Computed values

According to vdW-DF3-opt1, HfRuSn in F$\bar{4}$3m, cubic (remark: without LO-TO splitting) has a highest zone-center phonon frequency of 160 cm⁻¹.
At the LDA level, CsMg4PAs2 in P4/mmm (+2% biaxial strain in the (100) plane) (remark: without LO-TO splitting) shows a highest zone-center phonon frequency of 318 cm⁻¹.
According to SevenNet-l3i5 (machine-learned potential), Au$_3$Ni$_4$In$_2$ in C2/m, monoclinic (remark: without LO-TO splitting) has a highest zone-center phonon frequency of 206 cm⁻¹.
According to r²SCAN+rVV10, ZrTe$_2$ in R$\bar{3}$m, rhombohedral (remark: without LO-TO splitting) has a highest zone-center phonon frequency of 214 cm⁻¹.
At the GGA-PBEsol level, FeSn$_4$ in P4/mcc, tetragonal (remark: without LO-TO splitting) shows a highest zone-center phonon frequency of 259 cm⁻¹.
According to rVV10, GeAs$_2$Te$_4$ in R$\bar{3}$m, rhombohedral (-1.2% (0001) biaxial strain) (remark: without LO-TO splitting) has a highest zone-center phonon frequency of 184 cm⁻¹.
According to r²SCAN+rVV10, ordered Hg$_{0.5}$Cd$_{0.5}$Se in R3m, rhombohedral (remark: without LO-TO splitting) has a highest zone-center phonon frequency of 185 cm⁻¹.
According to r²SCAN, Ba$_2$H$_3$I in P$\bar{3}$m1, trigonal (remark: without LO-TO splitting) has a highest zone-center phonon frequency of 867 cm⁻¹.
At the GGA-PBEsol level, ordered CaCuSb$_{0.5}$As$_{0.5}$ in P$\bar{6}$m2, hexagonal (remark: without LO-TO splitting) shows a highest zone-center phonon frequency of 243 cm⁻¹.
At the r²SCAN level, ordered In$_{0.75}$Ga$_{0.25}$As$_{0.25}$Sb$_{0.75}$ in R3m, rhombohedral (constrained to the In$_3$GaPSb$_3$ lattice) (remark: without LO-TO splitting) shows a highest zone-center phonon frequency of 219 cm⁻¹.
At the HSE06 level, Mg2NiZn3 in R-3m (remark: without LO-TO splitting) shows a highest zone-center phonon frequency of 287 cm⁻¹.
According to HSE06, Ag$_4$SnSb in P4mm, tetragonal (remark: without LO-TO splitting) has a highest zone-center phonon frequency of 147 cm⁻¹.
According to r²SCAN, TlH$_2$PO$_4$ in P2$_1$/c, monoclinic (remark: has imaginary modes; without LO-TO splitting) has a highest zone-center phonon frequency of 2509 cm⁻¹.
According to GGA-PBEsol, RhNiSi$_4$ in R$\bar{3}$m, rhombohedral (remark: without LO-TO splitting) has a highest zone-center phonon frequency of 378 cm⁻¹.
According to HSE06, Ga2S2Se in Cc (-1% biaxial strain in the (001) plane) (remark: without LO-TO splitting) has a highest zone-center phonon frequency of 404 cm⁻¹.
At the PET-OMat-S (machine-learned potential) level, ordered GeS$_{0.1}$Se$_{0.1}$Te$_{0.8}$ in C2/m, monoclinic (remark: without LO-TO splitting) shows a highest zone-center phonon frequency of 193 cm⁻¹.
At the GGA-PBEsol level, ordered In$_{0.8}$Ga$_{0.2}$P$_{0.2}$As$_{0.8}$ in R3m, rhombohedral (+4.5% biaxial (0001) strain at constant perpendicular cell length) (remark: without LO-TO splitting) shows a highest zone-center phonon frequency of 313 cm⁻¹.
At the r²SCAN level, Ca$_2$AuO$_2$Br in R$\bar{3}$m, rhombohedral (-1.5% (0001) biaxial strain) (remark: without LO-TO splitting) shows a highest zone-center phonon frequency of 606 cm⁻¹.
According to r²SCAN+rVV10, Ge$_2$TeS$_2$ in Cc, monoclinic (remark: without LO-TO splitting) has a highest zone-center phonon frequency of 410 cm⁻¹.
At the r²SCAN level, Pb$_3$ZrTi$_2$O$_9$ in Cm, monoclinic (remark: without LO-TO splitting) shows a highest zone-center phonon frequency of 808 cm⁻¹.
According to r²SCAN, CoPS in Pbca, orthorhombic (remark: without LO-TO splitting) has a highest zone-center phonon frequency of 481 cm⁻¹.
According to r²SCAN, ordered Li$_2$Sr$_{0.5}$Ca$_{0.5}$SiO$_4$ in Pbcm, orthorhombic (remark: without LO-TO splitting) has a highest zone-center phonon frequency of 976 cm⁻¹.
At the r²SCAN level, Li$_2$CeMgSe$_4$ in P2/m, monoclinic (remark: without LO-TO splitting) shows a highest zone-center phonon frequency of 277 cm⁻¹.
According to WC, Ba$_2$Ca$_2$P$_2$O in I4/mmm, tetragonal (remark: without LO-TO splitting) has a highest zone-center phonon frequency of 376 cm⁻¹.
At the MACE-MPA-0 (machine-learned potential) level, Pb$_2$CoPO$_6$ in Fm$\bar{3}$m, cubic (remark: without LO-TO splitting) shows a highest zone-center phonon frequency of 703 cm⁻¹.
At the r²SCAN level, Au$_2$HfCl$_2$Br$_4$ in C2/m, monoclinic (remark: without LO-TO splitting) shows a highest zone-center phonon frequency of 320 cm⁻¹.
At the r²SCAN level, Mn in I-43m (remark: without LO-TO splitting) shows a highest zone-center phonon frequency of 298 cm⁻¹.
According to r²SCAN, Mg$_2$ZnO$_3$ in Cc, monoclinic (+2.4% biaxial (001) strain at constant perpendicular cell length) (remark: without LO-TO splitting) has a highest zone-center phonon frequency of 527 cm⁻¹.
According to r²SCAN, MgCdHg4Te6 in P3m1 (+1.5% biaxial strain in the (0001) plane) (remark: without LO-TO splitting) has a highest zone-center phonon frequency of 251 cm⁻¹.
Experiment gives GaP (F-43m) a highest zone-centre phonon of 364.8 cm⁻¹ (far-infrared ellipsometry). At the OFR2 level, GaP (remark: without LO-TO splitting) shows a highest zone-center phonon frequency of 358 cm⁻¹.
According to r²SCAN, BeCd$_3$S$_4$ in P$\bar{4}$3m, cubic (remark: without LO-TO splitting) has a highest zone-center phonon frequency of 454 cm⁻¹.
According to r²SCAN, B$_2$NP in Pmn2$_1$, orthorhombic (pressurized to 12 GPa) (remark: without LO-TO splitting) has a highest zone-center phonon frequency of 1043 cm⁻¹.